DFT results

Crystal & Space group & System & Theory & Remark & Result & measured \\
\hline
Cd$_{2}$Ge$_{2}$As$_{3}$P & C2 & at 300 K & r2SCAN+rVV10 & - & a-axis lattice thermal conductivity 6.8 W/m·K; lattice thermal conductivity κ$_{l}$ in the b direction 7.3 W/m·K; lattice thermal conductivity along the c axis 7.2 W/m·K & - \\
MoRh$_{2}$Ir & Cmcm & - & r2SCAN & - & average Bader volume of Mo 12.2 Å^3; average Bader volume of Rh 14.1 Å^3; average Bader volume of Ir 16.2 Å^3 & - \\
Er(SeO$_{3}$)F & P2$_{1}$/c & - & r2SCAN & 4f levels left out & distance to the convex hull 0.0 meV/atom; crystallographic density D$_{x}$ 6.62 g/cm³ & - \\
AgScGeS$_{3}$ & Cmcm & - & r2SCAN & - & distance to the convex hull 94 meV/atom; E$_{coh}$ 4.25 eV/atom; crystallographic density D$_{x}$ 4.22 g/cm³ & - \\
CaMg$_{2}$Ag$_{3}$ & P4/mmm & - & MACE-MPA-0 (machine-learned potential) & - & lowest zone-centre optic mode frequency (negative when imaginary) 62.87 cm⁻¹ & - \\
Ba2Co(AsO4)2 & P-1 & at 600 K & r2SCAN+U & - & lattice component of thermal conductivity (κ$_{l}$) 1.2 W/m·K; isotope-pure lattice thermal conductivity (LTC) 1.2 W/m·K; phonon thermal conductivity κ$_{ph}$ in grains of size 100 nm 1.0 W/m·K; lattice thermal diffusivity 0.50 mm²/s; C$_{V}$ 2.32 MJ/(m³ K); specific-heat-weighted anharmonic phonon linewidth in percent of frequency 7.9 & - \\
La$_{2}$NiPt & Amm2 & - & r2SCAN & - & 5d-projected electron count per Pt site in the occupied bands 8.9; centroid of the occupied Pt 5d PDOS (E$_{F}$ = 0) -3.62 eV & - \\
Ba$_{2}$Ni$_{3}$Al$_{9}$ & C2/c & - & r2SCAN & - & 5p-projected electron count per Ba site in the occupied bands 5.9; centroid of the occupied Ba 5p PDOS (E$_{F}$ = 0) -13.02 eV; 3d-projected electron count per Ni site in the occupied bands 8.9; centroid of the occupied Ni 3d PDOS (E$_{F}$ = 0) -1.97 eV; 3p-projected electron count per Al site in the occupied bands 2.3; centroid of the occupied Al 3p PDOS (E$_{F}$ = 0) -3.17 eV & - \\
GaAl$_{2}$N$_{3}$ & Cm & - & r2SCAN shifted to the HSE06 gap & - & n$_{∞}$ 2.07; optical dielectric constant 4.27; refractive index at 589 nm 2.11; long-wavelength Δn 0.036; Δn(589 nm) 0.039; ν$_{d}$ 38 & GaAl2N3 (alloy, P63mc): refractive index = 2.174 (film, in the basal plane, prism coupling at 632.8 nm) \\
SrRuAsF & P4/nmm & - & r2SCAN & - & EFG V$_{zz}$ (F) 0.68 ×10²¹ V/m²; quadrupole asymmetry parameter for fluorine 0.00 & - \\
Sc$_{6}$SeS$_{3}$ & P2$_{1}$/m & - & r2SCAN & - & 46 component of the elastic stiffness tensor in Voigt notation 9.1 GPa & - \\
RbLiCl$_{2}$ & Cmcm & - & r2SCAN+rVV10 & - & Rb-projected mean phonon frequency 75 cm⁻¹; Li-projected mean phonon frequency 333 cm⁻¹; Cl-projected mean phonon frequency 132 cm⁻¹ & - \\
ErNiP & P6$_{3}$/mmc & - & r2SCAN & - & Fermi-level density of states 0.42 per eV per atom & - \\
NaLa$_{2}$Al$_{3}$Hf$_{2}$O$_{12}$ & I4$_{1}$/acd & - & PBEsol ΔSCF, scaled to measurement & - & estimated lowest 4f→5d absorption energy of Ce³⁺ 2.96 eV & - \\
Fe$_{2}$TiO$_{5}$ & Cmc2$_{1}$ & - & HSE06 & - & magnitude of the largest Fe magnetic moment within atomic spheres 3.93 μB & - \\
1T-HfTe$_{2}$ & P$\bar{3}$m1 & - & HSE06 & - & DOS near E$_{F}$ (about ±0.4 eV) 0.125 states/eV per atom & - \\
In$_{3}$Al$_{2}$Sb$_{2}$As$_{3}$ & R3m & -2% uniaxial strain along [1-100] & r2SCAN & - & average volume per atom 29 Å^3/atom & - \\
B$_{5}$P$_{3}$AsSb & R3m & +5.4% shear strain between [1-100] and [0001] & r2SCAN & - & lowest zone-centre optic mode frequency (negative when imaginary) 90.34 cm⁻¹ & - \\
Sr$_{3}$SmRhO$_{6}$ & R$\bar{3}$c & - & r2SCAN & - & bulk elastic modulus 116 GPa & - \\
ZnSnSb2 & P-4m2 & - & r2SCAN+rVV10 & - & modulus of rigidity (G) 27 GPa; tensile modulus 68 GPa & - \\
baddeleyite-type TiO2 & P21/c & +3% biaxial strain in the (001) plane, other dimensions held & PBEsol & - & lowest zone-centre optic mode frequency (negative when imaginary) 128.0 cm⁻¹ & - \\
YZn2Sn2 & Cmcm & - & r2SCAN & - & width of the hyperbolic region 0.00 eV; average interband dielectric loss factor ε″ over the 800–2500 nm band 49 & - \\
perovskite CaHfS$_{3}$ & - & calcium vacancy & r2SCAN with HSE06 band edges & further charges may be stable & transition level (+4/+2) above E$_{v}$ 0.08 eV; transition level (+4/+2) below E$_{c}$ 2.26 eV; transition level (+2/-2) above E$_{v}$ 0.68 eV; transition level (+2/-2) below E$_{c}$ 1.66 eV & - \\
In$_{3}$Al & R$\bar{3}$m & - & r2SCAN & elastically unstable & crystallographic density D$_{x}$ 6.44 g/cm³ & - \\
Cs$_{2}$MgSnTe$_{4}$ & C2/c & (11$\bar{1}$) slab & r2SCAN+rVV10 & - & surface energy 0.3 J/m2 & - \\
Mo$_{3}$NiB$_{3}$ & Cmcm & (130) slab, terminated by 2 B, with Mo$_{2}$B beneath & r2SCAN & - & surface energy 3.0 J/m2 & - \\
SnIrSe & P2$_{1}$/c & at 300 K & r2SCAN & - & a-axis lattice thermal conductivity 14 W/m·K; lattice thermal conductivity κ$_{l}$ in the b direction 14 W/m·K; lattice thermal conductivity along the c axis 14 W/m·K & - \\
Zn$_{0.1875}$Mg$_{0.8125}$S/Zn$_{0.375}$Mg$_{0.625}$S$_{0.875}$Se$_{0.125}$ heterostructure (substrate: GaAs(001)) & - & - & HSE06+SOC & - & CBM of Zn$_{0.375}$Mg$_{0.625}$S$_{0.875}$Se$_{0.125}$ relative to Zn$_{0.1875}$Mg$_{0.8125}$S -0.120 eV; VBM of Zn$_{0.1875}$Mg$_{0.8125}$S relative to Zn$_{0.375}$Mg$_{0.625}$S$_{0.875}$Se$_{0.125}$ -0.401 eV; theoretical band gap of Zn$_{0.1875}$Mg$_{0.8125}$S 4.159 eV; theoretical band gap of Zn$_{0.375}$Mg$_{0.625}$S$_{0.875}$Se$_{0.125}$ 3.639 eV & - \\
LaCu$_{3}$Ni$_{4}$O$_{12}$ & Im$\bar{3}$ & - & r2SCAN+U & - & lightness in the CIE L*a*b* color space 60; a* 10; b* 1; colour coordinate C* (CIELAB) 10 & - \\
Na2CaCeSe4 & P2/m & - & r2SCAN+rVV10 & - & EFG V$_{zz}$ (Ca) 0.67 ×10²¹ V/m²; quadrupole asymmetry parameter for calcium 0.11; magnitude of C$_{Q}$(Ca) 0.656 MHz; Ca NQR frequency ν$_{NQR}$ (highest line) 0.140 MHz; EFG V$_{zz}$ (Ce) -6.80 ×10²¹ V/m²; quadrupole asymmetry parameter for cerium 0.91 & - \\
Cu$_{6}$TaNbSe$_{8}$ & F$\bar{4}$3m & nickel-on-niobium substitution & DD-RSH-CAM & - & acceptor level (0/-1) above E$_{v}$ 0.88 eV; acceptor level (0/-1) below E$_{c}$ 1.86 eV; double acceptor level (-1/-2) above E$_{v}$ 1.93 eV; double acceptor level (-1/-2) below E$_{c}$ 0.80 eV; triple acceptor level (-2/-3) above E$_{v}$ 2.67 eV; triple acceptor level (-2/-3) below E$_{c}$ 0.06 eV & - \\
Pd$_{2}$PtSe$_{6}$ & C2/m & - & r2SCAN+rVV10 & - & spectral reflectance R(λ) at 450 nm 52 %; spectral reflectance R(λ) at 550 nm 49 %; spectral reflectance R(λ) at 633 nm 51 %; spectral reflectance R(λ) at 650 nm 51 % & - \\